{"formula": "Ga2AlN3", "sg": "P3m1, trigonal", "xc": "PET-OMAD-S (machine-learned potential)", "shear modulus (Hill average) [GPa]": 104.0, "Young's modulus (Hill average) [GPa]": 262.8, "elastic constant C11 [GPa]": 354.2, "elastic constant C12 [GPa]": 116.6, "elastic constant C13 [GPa]": 86.69, "elastic constant C33 [GPa]": 380.9}
{"formula": "HfMoN", "sg": "P3m1, trigonal", "xc": "PET-OMat-S (machine-learned potential)", "shear modulus (Hill average) [GPa]": 101.5, "Young's modulus (Hill average) [GPa]": 263.3, "elastic constant C11 [GPa]": 380.4, "elastic constant C12 [GPa]": 108.2, "elastic constant C13 [GPa]": 149.5, "elastic constant C33 [GPa]": 377.4}
{"formula": "AlSb", "sg": "F-43m, cubic", "xc": "PBEsol", "shear modulus (Hill average) [GPa]": 29.18, "Young's modulus (Hill average) [GPa]": 74.14, "elastic constant C11 [GPa]": 80.79, "elastic constant C12 [GPa]": 40.39, "elastic constant C44 [GPa]": 37.33, "experiment": "shear modulus = 32.5 GPa (isotropic average), Young's modulus = 83 GPa (polycrystal, 298 K), C11 = 87.69 GPa (zinc blende, 300 K), C12 = 44.2 GPa (ZnS type, single crystal, adiabatic), C44 = 40.8 GPa"}
{"formula": "In4Se3S", "sg": "C2/m", "xc": "MACE-MPA-0+D3(BJ) (machine-learned potential)", "shear modulus (Hill average) [GPa]": 15.25, "Young's modulus (Hill average) [GPa]": 39.32}
{"formula": "ZrNbSi2", "sg": "R-3m, rhombohedral", "xc": "SevenNet-0 (machine-learned potential)", "remark": "doubtful: it relaxed to a cell whose proportions differ from the given one's by over 8%", "shear modulus (Hill average) [GPa]": 36.52, "Young's modulus (Hill average) [GPa]": 101.0, "elastic constant C11 [GPa]": 202.3, "elastic constant C12 [GPa]": 96.42, "elastic constant C13 [GPa]": 135.2, "elastic constant C33 [GPa]": 149.2}
{"formula": "O3-NaCoO2", "sg": "R-3m, rhombohedral", "xc": "PBEsol", "shear modulus (Hill average) [GPa]": 94.13, "Young's modulus (Hill average) [GPa]": 234.6, "elastic constant C11 [GPa]": 337.3, "elastic constant C12 [GPa]": 93.24, "elastic constant C13 [GPa]": 79.20, "elastic constant C33 [GPa]": 231.9}
{"formula": "TiCoAg2", "sg": "P4mm", "xc": "PET-OMat-S (machine-learned potential)", "shear modulus (Hill average) [GPa]": 35.16, "Young's modulus (Hill average) [GPa]": 94.97, "elastic constant C11 [GPa]": 157.7, "elastic constant C12 [GPa]": 75.87, "elastic constant C13 [GPa]": 93.67, "elastic constant C33 [GPa]": 116.3}
{"formula": "Si2N2O", "sg": "Cmc21", "xc": "PBEsol", "shear modulus (Hill average) [GPa]": 92.76, "Young's modulus (Hill average) [GPa]": 223.3, "Poisson's ratio (Hill average)": 0.204, "longitudinal speed of sound in a polycrystal [km/s]": 9.482, "transverse speed of sound in a polycrystal [km/s]": 5.784, "experiment": "shear modulus = 92 GPa (ceramic, hot-pressed), Young's modulus = 222 GPa (ceramic, hot pressed with 5 wt% MgO, 99% dense), Poisson's ratio = 0.2 (ceramic, hot-pressed)"}
{"formula": "4H-Si", "sg": "P63/mmc", "xc": "GFN1-xTB (tight binding)", "shear modulus (Hill average) [GPa]": 45.79, "Young's modulus (Hill average) [GPa]": 116.1, "elastic constant C11 [GPa]": 150.9, "elastic constant C12 [GPa]": 55.32, "elastic constant C13 [GPa]": 42.97, "elastic constant C33 [GPa]": 166.6, "experiment": "Si (Fd-3m): shear modulus = 66.6 GPa (isotropic aggregate from single-crystal elastic data); Si (phase not stated): Young's modulus = 160 GPa (polycrystal, microscale structure)"}
{"formula": "ZB InP", "case": "+1.5% biaxial strain in the (111) plane", "xc": "PBEsol", "shear modulus (Hill average) [GPa]": 31.85, "Young's modulus (Hill average) [GPa]": 81.21, "energy relative to the unstrained cell [meV/atom]": 4.817, "mean in-plane stress, positive in tension [GPa]": 1.983, "Poisson's ratio (Hill average)": 0.275, "experiment": "unstrained InP (F-43m): shear modulus = 33 GPa, Young's modulus = 86 GPa, Poisson's ratio = 0.36"}
{"formula": "ordered CdSe0.5Te0.5", "sg": "R3m, rhombohedral", "xc": "PBEsol", "shear modulus (Hill average) [GPa]": 14.56, "Young's modulus (Hill average) [GPa]": 39.52, "elastic constant C11 [GPa]": 69.71, "elastic constant C12 [GPa]": 35.71, "elastic constant C13 [GPa]": 32.36}
{"formula": "KYO2", "sg": "R-3m, rhombohedral", "xc": "LDA", "shear modulus (Hill average) [GPa]": 59.49, "Young's modulus (Hill average) [GPa]": 148.6, "elastic constant C11 [GPa]": 220.6, "elastic constant C12 [GPa]": 62.52, "elastic constant C13 [GPa]": 44.12}
{"formula": "TaTiMoP3", "sg": "P3m1, trigonal", "xc": "PET-OMat-S (machine-learned potential)", "shear modulus (Hill average) [GPa]": 109.2, "Young's modulus (Hill average) [GPa]": 270.8, "elastic constant C11 [GPa]": 251.8, "elastic constant C12 [GPa]": 94.42, "elastic constant C13 [GPa]": 132.7, "elastic constant C33 [GPa]": 388.2}
{"formula": "ordered Cd0.75Hg0.25S", "sg": "P-43m, cubic", "xc": "PBEsol", "shear modulus (Hill average) [GPa]": 16.95, "Young's modulus (Hill average) [GPa]": 46.56, "highest zone-centre vibration of the computed cell [cm⁻¹]": 284.2, "energy of mixing from HgS and CdS in the F-43m structure [meV/atom]": 2.326, "Poisson's ratio (Hill average)": 0.374, "longitudinal speed of sound in a polycrystal [km/s]": 3.897}
{"formula": "antifluorite Mg2Sn", "sg": "Fm-3m, cubic", "case": "at 0.5 GPa", "xc": "PET-OMAD-S (machine-learned potential)", "shear modulus (Hill average) [GPa]": 22.07, "Young's modulus (Hill average) [GPa]": 57.02, "elastic constant C11 [GPa]": 69.98, "elastic constant C12 [GPa]": 33.38, "elastic constant C44 [GPa]": 25.02, "Poisson's ratio (Hill average)": 0.291, "experiment": "Mg2Sn (Fm-3m) at ambient pressure: shear modulus = 34.2 GPa (single crystal, isotropic average of measured single-crystal elastic constants), C11 = 82.4 GPa (sound velocities), C12 = 20.8 GPa (sound velocities), C44 = 36.6 GPa (300 K)"}
{"formula": "Ta2AsP", "sg": "Pc", "xc": "PET-OMAD-S (machine-learned potential)", "shear modulus (Hill average) [GPa]": 99.68, "Young's modulus (Hill average) [GPa]": 255.0, "highest zone-centre vibration of the computed cell [cm⁻¹]": 378.2, "energy of mixing from TaP and TaAs in the I41md structure [meV/atom]": 16.72, "Poisson's ratio (Hill average)": 0.279, "longitudinal speed of sound in a polycrystal [km/s]": 5.221}
{"formula": "HfNbCSi", "sg": "P4/mmm", "xc": "PET-OMat-S (machine-learned potential)", "shear modulus (Hill average) [GPa]": 78.04, "Young's modulus (Hill average) [GPa]": 201.2, "elastic constant C11 [GPa]": 247.4, "elastic constant C12 [GPa]": 150.2, "elastic constant C13 [GPa]": 62.37, "elastic constant C33 [GPa]": 392.4}
{"formula": "BGaAs2", "sg": "P-4m2, tetragonal", "xc": "PET-OMAD-S (machine-learned potential)", "shear modulus (Hill average) [GPa]": 57.15, "Young's modulus (Hill average) [GPa]": 142.1, "elastic constant C11 [GPa]": 178.1, "elastic constant C12 [GPa]": 34.81, "elastic constant C13 [GPa]": 61.08, "elastic constant C33 [GPa]": 161.7}
{"formula": "BeMgZnTe3", "sg": "P3m1, trigonal", "xc": "PET-OMAD-S (machine-learned potential)", "shear modulus (Hill average) [GPa]": 19.86, "Young's modulus (Hill average) [GPa]": 52.00, "elastic constant C11 [GPa]": 75.00, "elastic constant C12 [GPa]": 30.22, "elastic constant C13 [GPa]": 27.17, "elastic constant C33 [GPa]": 90.39}
{"formula": "CaBr2", "sg": "Fm-3m, cubic", "xc": "PBEsol", "shear modulus (Hill average) [GPa]": 10.60, "Young's modulus (Hill average) [GPa]": 28.94, "elastic constant C11 [GPa]": 81.21, "elastic constant C12 [GPa]": 13.08, "elastic constant C44 [GPa]": 3.50}
{"formula": "Cd2HgS3", "sg": "Imm2, orthorhombic", "xc": "PBEsol", "shear modulus (Hill average) [GPa]": 16.94, "Young's modulus (Hill average) [GPa]": 46.50, "Poisson's ratio (Hill average)": 0.372, "longitudinal speed of sound in a polycrystal [km/s]": 3.803, "transverse speed of sound in a polycrystal [km/s]": 1.714}
{"formula": "rocksalt AgCl", "xc": "PBE", "shear modulus (Hill average) [GPa]": 7.24, "Young's modulus (Hill average) [GPa]": 20.61, "elastic constant C11 [GPa]": 57.64, "elastic constant C12 [GPa]": 37.99, "elastic constant C44 [GPa]": 5.89, "Poisson's ratio (Hill average)": 0.423, "experiment": "shear modulus = 8.1 GPa (rock salt, 300 K, Hill average of single-crystal constants, ultrasonic pulse), Young's modulus = 20 GPa, C11 = 60.1 GPa (NaCl type, single crystal, 298 K), C12 = 36.2 GPa (single crystal, 293 K, ultrasonic), C44 = 6.2 GPa (295 K), Poisson's ratio = 0.41 (cerargyrite)"}
{"formula": "HfTaVC2", "sg": "R3m", "xc": "SevenNet-0 (machine-learned potential)", "shear modulus (Hill average) [GPa]": 68.97, "Young's modulus (Hill average) [GPa]": 188.7, "elastic constant C11 [GPa]": 349.5, "elastic constant C12 [GPa]": 166.3, "elastic constant C13 [GPa]": 197.6, "elastic constant C33 [GPa]": 316.8}
{"formula": "NaNCO", "sg": "R3m, rhombohedral", "case": "+1% biaxial strain in the (11-20) plane", "xc": "PBEsol", "shear modulus (Hill average) [GPa]": 6.73, "Young's modulus (Hill average) [GPa]": 18.52, "energy relative to the unstrained cell [meV/atom]": 0.424, "mean in-plane stress, positive in tension [GPa]": 0.650, "Poisson's ratio (Hill average)": 0.375}